DFT results

* ZrGeSiO6 in P312: DFT (r2SCAN) V/N 9.9 Å3/atom
* Sn2Sc6B in Fm-3m: DFT (r2SCAN) V/N 21.4 Å3/atom
* Zn2BeMnO4 in I-42m: PBE0 V/N 10.7 Å3/atom
* W3CsBr3Cl4 in P-31c: r2SCAN+U+rVV10 V/N 29.2 Å3/atom; vs expt.: W3CsBr3Cl4 (P31c): volume = 29.44 Å³/atom (diffraction)
* copper hydroxyphosphate in P21/c: DFT (r2SCAN) V/N 11.0 Å3/atom; vs expt.: volume = 10.99 Å³/atom (120 K, diffraction)
* Zn5Ga2Al4 in C2/m: DFT (r2SCAN) V/N 16.9 Å3/atom
* AuZnRbTe2 in Cmme, -2.4% biaxial strain in the (010) plane: DFT (r2SCAN) V/N 32.8 Å3/atom
* ordered AlP0.2As0.2Sb0.6 in Imm2, at 1 GPa: PBEsol+D3 V/N 25.5 Å3/atom
* InZn16Sc2 in R3m: DFT (r2SCAN) V/N 15.4 Å3/atom
* AlCuTi2 in Amm2: vdW-DF3-opt2 V/N 15.3 Å3/atom
* LaAg2Al3 in P6/mmm: DFT (PBEsol) V/N 19.4 Å3/atom
* Rh4Sn3Pb5 in P-43m, -1.2% uniaxial strain along [110]: DFT (PBEsol) V/N 22.7 Å3/atom
* Bi3Se4 in R-3m: r2SCAN+D3(BJ) V/N 29.1 Å3/atom; vs expt.: volume = 29.67 Å³/atom (diffraction)
* SnTiO4 in I41md: r2SCAN-L V/N 11.4 Å3/atom
* Ge3Se4 in Pbam: MACE-MPA-0 (machine-learned potential) V/N 25.7 Å3/atom
* SrCuMgP2O8 in P-1: DFT (r2SCAN) V/N 11.6 Å3/atom